DFT results

Compound & Symmetry & Case & Method & Remark & Result & expt. \\
\hline
Au3O2(CO3)2 & P21/c & - & DFT (r2SCAN) & without LO-TO splitting & highest Γ-point phonon frequency 1487 cm-1 & - \\
Sc3AlGeO8 & Cm & - & DFT (r2SCAN) & - & lowest optical phonon frequency at Γ (imaginary shown as negative) 105.4 cm-1; ⟨ε_∞⟩ 3.891; direction-averaged n(0) 1.973 & - \\
cubic RbCl (110) deposited on hexagonal CdS (11-20) & - & - & r²SCAN+rVV10 & - & ideal work of separation 0.323 J/m^2; minimum atom–atom distance between film and substrate 2.58 Å; potential step due to the interface dipole -1.48 eV & - \\
calcium zinc selenide Ca₄ZnSe₅ & R3m, rhombohedral & - & r²SCAN+rVV10 & - & magnetization M 0.00 μB per atom & - \\
Fe2NiPt8 & C2/m & - & DFT (r2SCAN) & - & distance between the nearest iron and platinum atoms 2.64 Å; distance between the nearest nickel and platinum atoms 2.66 Å & - \\
strontium bismuth oxide Sr₄Bi₂O & I4/mmm, tetragonal & (101)-oriented surface, outermost layer half a layer of SrO, subsurface Sr & r²SCAN+rVV10 & - & E − E_VBM of occupied surface states 0.15 eV; onset of empty surface states below the bulk CB edge 0.22 eV; isotropic surface stress f (tensile positive) 0.0 N/m & - \\
silver aluminum fluoride Ag₅AlF₈ & I-4, tetragonal & - & DFT (r2SCAN) & - & m_h* (ab plane) 12 m_0; hole eff. mass (c direction) 18 m_0 & - \\
C₁₆H₁₀HgN₄S₄ & C2, monoclinic & - & r²SCAN+rVV10 & - & distance to the convex hull 232 meV per atom; atomisation energy per atom 5.05 eV atom⁻¹; mass per unit volume 2.30 g/cm^3; spin-orbit-corrected formation energy per atom 0.062 eV atom⁻¹ & - \\
chalcopyrite CuAlTe₂ (103) deposited on tetragonal CuInSe₂ (103), lattice match 2 & - & - & r²SCAN+rVV10 & - & work of separation W_sep 1.42 J/m^2; d_min across the interface 2.41 Å; interface dipole barrier 0.23 eV & - \\
As₂Ga₃InP₂ & R3m, rhombohedral & - & HSEsol & - & calculated minimum direct energy gap 0.905 eV & - \\
Hg3SSe2 & Cmc21 & (100) surface, 19.2 Å film & DFT (r2SCAN) & - & mean NN distance 2.586 Å; slab thickness between the outermost nuclei 17.57 Å; closest atom–atom distance 2.523 Å & - \\
Y2(CN2)NBr & Cmmm & - & DFT (r2SCAN) & - & average net Bader charge per Y atom 2.08 e; average net Bader charge per C atom 1.79 e; average net Bader charge per N atom -1.72 e; average net Bader charge per Br atom -0.78 e & - \\
BCrO₄Pb & Pnma, orthorhombic & - & r²SCAN+rVV10 & - & cell volume per atom 11.9 Å3/atom & volume = 12.00 Å³/atom (diffraction) \\
CO2-III & Cmce & - & r²SCAN+D3(BJ) & - & m_e* 0.71 m_0 & - \\
(110)-oriented NdP₂S₇Tl surface & P2₁/c, monoclinic & - & r²SCAN+rVV10 & - & surface energy per unit area 0.32 J/m^2 & - \\
Ca₂O₁₀Si₂SnTi & P-1, triclinic & at T = 300 K & DFT (r2SCAN) & - & κ_L along a in a single 100 nm grain 2.5 W m-1 K-1; κ_L along b in a single 100 nm grain 2.7 W m-1 K-1; lattice thermal conductivity along the c axis within a single 100 nm grain 1.9 W m-1 K-1 & - \\